Reported measurements

Experiments find that Ca4Al2H22CO20 (P1, 49 atoms per cell, diffraction) has a unit cell volume of 433 Å³. Experiment gives NdV2IO9 (Pbcm, Z = 4, 100 K, diffraction) a unit cell volume of 727.8 Å³. Experiment gives RbLiSO4 (P21/c, 28 atoms per cell, diffraction) a unit cell volume of 421.8 Å³. Experiments find that LiCl (Fm-3m, 8 atoms per cell, 300 K) has a unit cell volume of 135.8 Å³. Experiments find that Ce2Pd2Pb (P4/mbm, Z = 2, diffraction) has a unit cell volume of 242 Å³. Experiment gives HoAs (NaCl type, Fm-3m, 8 atoms per cell) a unit cell volume of 192 Å³. Experiments find that CuH4C5BrNCl (P21/c, 52 atoms per cell, 298 K, diffraction) has a unit cell volume of 708.7 Å³. Experiments find that Ho2CuTe2S2O14 (P-1, 21 atoms per cell, 298 K, diffraction) has a unit cell volume of 279.9 Å³.